gamma-AgI: calculated and measured properties

Volume: calculated: vdW-DF 39.63 Å³/atom; HSE06 36.34 Å³/atom; BLYP 39.6 Å³/atom; MACE-MPA-0 (machine-learned potential) 36.55 Å³/atom; r2SCANh 35.76 Å³/atom; r2SCAN+rVV10 34.61 Å³/atom; PBEsol 33.51 Å³/atom; LDA 32.02 Å³/atom; revPBE+D3 33.99 Å³/atom; PET-OMat-S (machine-learned potential) 36.4 Å³/atom; r²SCAN 35.55 Å³/atom; PET-OMAD-S+D3(BJ) (machine-learned potential) 32.26 Å³/atom; PBE 36.39 Å³/atom; PBE0 36.27 Å³/atom | lab: 34.31 Å³/atom (diffraction)
Formation energy: calculated: r2SCANh -0.374 eV/atom; HSE06 -0.424 eV/atom; BLYP -0.351 eV/atom; PET-OMat-S (machine-learned potential) -0.379 eV/atom; revPBE+D3 -0.071 eV/atom; revPBE -0.295 eV/atom; r2SCAN0 -0.463 eV/atom; r2SCAN+D3 -0.253 eV/atom; PBE -0.274 eV/atom; LDA -0.15 eV/atom; PBEsol -0.193 eV/atom; r²SCAN -0.308 eV/atom; PBE0 -0.434 eV/atom; r2SCAN+rVV10, corrected for spin-orbit coupling -0.231 eV/atom | lab: -14.91 kcal/mol, or -0.3233 eV/atom (formation enthalpy, zinc blende (γ))
Transverse speed of sound: calculated: GFN1-xTB (tight binding) 1.315 km/s; PET-OMAD-S (machine-learned potential) 0.902 km/s; r2SCAN+rVV10 0.85 km/s; PBE 1.068 km/s; PBEsol 1.05 km/s | lab: 0.86 km/s (B3, polycrystal)
Density: calculated: HSE06 5.36 g/cm³; LDA 6.09 g/cm³; HSEsol 5.69 g/cm³; PBE 5.365 g/cm³; PBEsol 5.817 g/cm³; r2SCAN+rVV10 5.63 g/cm³; PBE+D3(BJ) 5.687 g/cm³; r2SCAN+D4 5.58 g/cm³; r²SCAN 5.48 g/cm³ | lab: 5.69 g/cm³ (miersite, cubic, 298 K, X-ray cell volume)
Electronic dielectric constant: calculated: r2SCAN+rVV10 with independent particles and HSE06's gap, on the r2SCAN+rVV10 structure 4.61; PBE0 4.22; r2SCAN+rVV10 with independent particles and r2SCAN+rVV10's gap, on the r2SCAN+rVV10 structure 5.06; PBE 5.115; LDA 5.93; r²SCAN 4.69; PBEsol 5.57; B3LYP 4.17; r2SCAN+rVV10 4.73; HSE06 4.27; revPBE 4.78; PBE+D3(BJ) 5.127; RPBE 4.68; r2SCAN with spin-orbit coupling, by independent particles and with the shift to HSE06's gap, on the r2SCAN+rVV10 structure 4.63 | lab: 4.9 (zincblende); 4.72 (zinc blende)